When ScFeCo2 (space group R-3m) is calculated with PBE, the volume is 13.6 Å³ per atom.
When CuInO2 (R-3m) is measured, the volume is 13.60 Å³/atom (diffraction). When 2H delafossite CuInO2 is calculated with r2SCAN, the volume is 13.8 Å³ per atom.
Experimentally, Cd2Ta2O7 (Fd-3m) has a volume of 12.71 Å³/atom (diffraction). When pyrochlore Cd2Ta2O7 is calculated with HSE06, the volume is 12.8 Å³ per atom.
We ran r2SCAN+rVV10 on cubic Bi2Ta3Te5 (space group I-43m, No. 217) and found that its volume is 24.5 Å³ per atom.
We ran r2SCAN on monoclinic VO2F (space group P2_1, No. 4) and found that its volume is 12.7 Å³ per atom.
In the lab, BiOI (P4/nmm) shows a volume of 24.34 Å³/atom (295 K, diffraction). We ran r2SCAN+D4 on matlockite-type BiOI and found that its volume is 24.9 Å³ per atom.
We ran r2SCAN+rVV10 on Na7InS3 (space group P4/nmm) and found that its volume is 23.3 Å³ per atom.
When cubic Cs2AgLuBr6 (space group Fm-3m, No. 225) is calculated with r2SCAN+rVV10, the volume is 33.9 Å³ per atom.
In experiments on Rb2SiO3 (P21/c), the volume is 19.01 Å³/atom (diffraction). We ran r2SCAN on orthorhombic Rb2SiO3 (space group Cmcm, No. 63) and found that its volume is 18.4 Å³ per atom.
When cubic NaAg3Cl4 (space group Pm-3m, No. 221) is calculated with PET-OMAD-S (machine-learned potential), the volume is 20.5 Å³ per atom.
When hexagonal RbTaS3 (space group P6_3mc, No. 186) is calculated with r2SCAN+rVV10, the volume is 25.8 Å³ per atom.
We ran r2SCAN+rVV10 on GaB2F7 (space group P1) and found that its volume is 13.2 Å³ per atom.
When orthorhombic RbZnAuS2 (space group Cmme, No. 67) is calculated with r2SCAN+rVV10, the volume is 24.4 Å³ per atom.
We ran r2SCAN on hexagonal Lu6MnTl2 (space group P-62m, No. 189) and found that its volume is 26.0 Å³ per atom.
Experimentally, BaFe2P2 (I4/mmm) has a volume of 18.35 Å³/atom (diffraction). When BaFe2P2 (space group I4/mmm) is calculated with PET-OMat-S (machine-learned potential), the volume is 18.1 Å³ per atom.
In the lab, SiS2 (Ibam) shows a volume of 24.65 Å³/atom (diffraction). We ran r2SCAN+D3 on orthorhombic SiS2 and found that its volume is 24.3 Å³ per atom.
When Ti2VS4 (space group C2/m) is calculated with r2SCAN+D4, the volume is 16.8 Å³ per atom.
When tetragonal ScNi2Ge2Si (space group I4/mmm, No. 139) is calculated with r2SCAN, the volume is 15.0 Å³ per atom.
When monoclinic CsKSnI6 (space group Cm, No. 8) is calculated with r2SCAN+rVV10, the volume is 42.5 Å³ per atom.
When monoclinic SnTaO2F3 (space group Cc, No. 9) (spin-unpolarized) is calculated with r2SCAN+rVV10, the volume is 14.7 Å³ per atom.
When Tl2BaCr2O8 (space group R-3m) is calculated with r2SCAN+rVV10, the volume is 15.9 Å³ per atom.
When cubic PaRh3Be (space group Pm-3m, No. 221) is calculated with r2SCAN, the volume is 15.1 Å³ per atom.
We ran r2SCAN on triclinic K2H2TeO5 (space group P-1, No. 2) and found that its volume is 15.1 Å³ per atom.
When Na2LiScSb2 (space group P-4m2) is calculated with r2SCAN, the volume is 27.1 Å³ per atom.
We ran r2SCAN on tetragonal Ba2NiPdH6 (space group I4/mmm, No. 139) (spin-unpolarized) and found that its volume is 12.8 Å³ per atom.
In experiments on TiB2 (P6/mmm) at ambient pressure, the volume is 8.55 Å³/atom (diffraction). When AlB2-type TiB2 (space group P6/mmm) (at 7.5 GPa) is calculated with PBE, the volume is 8.3 Å³ per atom.
Experimentally, unstrained HfB2 (P6/mmm) has a volume of 9.90 Å³/atom (diffraction). We ran PBE on AlB2-type HfB2 (space group P6/mmm, No. 191) (under uniaxial strain of -2.4% in the [0001] direction) and found that its volume is 9.8 Å³ per atom.
When orthorhombic Lu2ZrS4 (space group Cmmm, No. 65) is calculated with r2SCAN, the volume is 21.4 Å³ per atom.
When trigonal Ba2MgH6 (space group P-3m1, No. 164) is calculated with r2SCAN, the volume is 14.1 Å³ per atom.
We ran PBEsol on trigonal SrMg2N2 (space group P-3m1, No. 164) (under uniaxial strain of -1.6% in the [11-20] direction) and found that its volume is 14.1 Å³ per atom.
We ran r2SCAN on monoclinic TlBaLaCuO5 (space group P2_1, No. 4) and found that its volume is 14.9 Å³ per atom.
Experiment gives NbCl4 (C2/m) a volume of 24.57 Å³/atom (diffraction). When monoclinic NbCl4 (space group C2/m, No. 12) is calculated with r2SCAN+D4, the volume is 25.0 Å³ per atom.